Ag2 Ga3 (#164) by GGA-PBEsol → cell volume per atom 18.3 Å^3/atom
Eu2 O6 S1 (#15) by GGA-PBE → cell volume per atom 12.9 Å^3/atom; vs expt.: volume 12.36 Å³/atom (diffraction)
Cs2AgSbI6 (R-3) by r2SCAN+rVV10 → cell volume per atom 42.0 Å^3/atom
rock-salt ZnS (Fm-3m) by GGA-PBEsol → cell volume per atom 15.8 Å^3/atom; vs expt.: ZnS (10-layer polytype, P63mc): volume 19.76 Å³/atom (diffraction)
Br12 Cs4 Sn3 (#83), treated as non-magnetic by r2SCAN+rVV10 → cell volume per atom 36.4 Å^3/atom
Ge2BiSbTe5 (R3m) by optB88-vdW → cell volume per atom 33.4 Å^3/atom
LiAcSb2Se (I4/mmm) by r2SCAN+rVV10 → cell volume per atom 26.6 Å^3/atom
Mn2 Sb3 V1 (#167) by r²SCAN → cell volume per atom 21.6 Å^3/atom
Ag1 N1 Sc3 (#221) by GGA-PBEsol → cell volume per atom 16.8 Å^3/atom
Au by GGA-PBE → cell volume per atom 17.9 Å^3/atom; vs expt.: volume 16.96 Å³/atom (diffraction)
Rb3MgH5 (I4/mcm) by r2SCAN+rVV10 → cell volume per atom 20.6 Å^3/atom; vs expt.: Rb3MgH5 (P4/ncc): volume 22.23 Å³/atom (diffraction)
Al1 O4 P1 (#173) by r²SCAN → cell volume per atom 16.2 Å^3/atom; vs expt.: Al1 O4 P1 (P3221): volume 12.88 Å³/atom (298 K, diffraction)